HSE06 run on tetragonal SrTiO3, Co dopant on a Ti site, 1 out of 8 (remark: doubtful: the run may have ended in a false, metastable or unconverged electronic or spin state) finished: theoretical maximum gap around the Fermi energy = 0.994 eV, theoretical gap between the highest occupied and lowest unoccupied levels = 0.994 eV, total spin moment m_s of the cell = 1 μB, maximum local spin moment = 1.111 μB; vs expt.: SrTiO3 (perovskite, I4/mcm): band gap = 3.25 eV (single crystal, 8 K, time-gated photoluminescence)
HSE06 run on MgHgSe2 (space group Pna21), Li dopant on a Mg site, 1 out of 8 finished: theoretical maximum gap around the Fermi energy = 1.708 eV, theoretical gap between the highest occupied and lowest unoccupied levels = 0.000 eV
HSE06 run on SrP4 (space group P-1) finished: theoretical maximum gap around the Fermi energy = 0.904 eV, theoretical gap between the highest occupied and lowest unoccupied levels = 0.904 eV
HSE06 run on Al2TaNbO8 (space group Cm) finished: theoretical maximum gap around the Fermi energy = 5.232 eV, theoretical gap between the highest occupied and lowest unoccupied levels = 5.232 eV